Calculated properties

Within r2SCAN, Cu2Cr3SbSe8 (R-3m, No. 166) is found to have a V/N of 21 A^3/atom. Within MACE-MPA-0 (machine-learned potential), LaGd3O6 (Pm) (remark: without LO-TO splitting) is found to have a highest optical phonon frequency at Γ of 535 cm⁻¹. Within r2SCAN, scheelite-type RbOsO4 is found to have a largest local moment of 0.30 μB, a volume magnetization μ_0M of 0.00 T and a FM stabilisation energy against the most favourable competing order of -8 meV per magnetic atom. Within PBEsol, CaAl2Si2-type BaCd2As2 is found to have a minimum optical phonon frequency ω_min at the Γ point (imaginary modes negative) of 54.85 cm⁻¹, a κ_l,avg (300 K) of 3.272 W m-1 K-1, a lattice thermal conductivity perpendicular to the c axis at 300 K of 3.728 W m-1 K-1, a phonon thermal conductivity along the c-axis at 300 K of 2.362 W m-1 K-1 and a mean phonon thermal conductivity κ_ph at 300 K, excluding phonon-isotope scattering of 3.302 W m-1 K-1. When it is measured, the thermal conductivity is 2.83 W/(m K) (polycrystal, 295 K, laser flash). Within r2SCAN, ThCuAsO (P4/nmm, No. 129) is found to have a density ρ of 9.66 g/cm^3, a decomposition energy ΔE_d (compound minus competing phases) of -61 meV per atom, a cohesive energy per atom of 6.00 eV per atom and a total density of states (TDOS) at E_F of 0.03 per eV per atom. Within r2SCAN, Li3BaCd2P3 (R3m) is found to have a V/N of 21 A^3/atom. Within PBE, TlTaCl6 (P-3m1, No. 164) is found to have a total magnetic moment per atom of 0.0 μB/atom. ErFe2Si2 (I4/mmm) was studied in PBE, where its modulus of elasticity in shear equals 71 GPa and its Young's modulus equals 184 GPa. Pa2SnH4 (I4/mcm, No. 140) was studied in r2SCAN, where its V/N equals 13 A^3/atom. LaOsPO (P4/nmm, No. 129) was studied in r2SCAN, where its V/N equals 18 A^3/atom. Within rigid-ion Morse (force field), tetragonal rutile tin(IV) oxide is found to have a V/N of 12 A^3/atom. Experimentally, it has a volume of 11.91 Å³/atom (diffraction). Within HSE06, Ba2ZnTeO6 (Fm-3m, No. 225) is found to have a calculated E_gap of 2.6 eV. In the lab, Ba2ZnTeO6 (12-layer polytype, R-3m) shows a band gap of 3.52 eV (powder, UV-visible absorption). Within PBEsol, LaRhGa3 (I4mm) is found to have a minimum optical phonon frequency ω_min at the Γ point (imaginary modes negative) of 68.12 cm⁻¹, a phonon-limited in-plane resistivity ρ_ab at 300 K of 28.89 micro-ohm cm, a c-axis ρ_e-ph at 300 K of 52.25 micro-ohm cm, an electron-phonon coupling strength λ of 0.730 and an electron mean free path at 300 K of 4.074 nm. anatase TiO2 (I41/amd) (at 2.5 GPa) was studied in GW (G0W0 from PBE), where its calculated E_gap equals 3.6 eV. Experimentally, TiO2 (anatase, I41/amd) at ambient pressure has a band gap of 3.2 eV (bulk). PaNiPt2 (Pnma, No. 62) (no spin) was studied in r2SCAN, where its density ρ equals 16.69 g/cm^3, its cohesive energy per atom equals 6.46 eV per atom and its total density of states (TDOS) at E_F equals 0.70 per eV per atom. Within r²SCAN with the coupling to phonons, molybdenum triboride (MoB3) (R-3m, No. 166) is found to have a linear specific heat coefficient at the r2SCAN level of 1.33 mJ/(mol K²).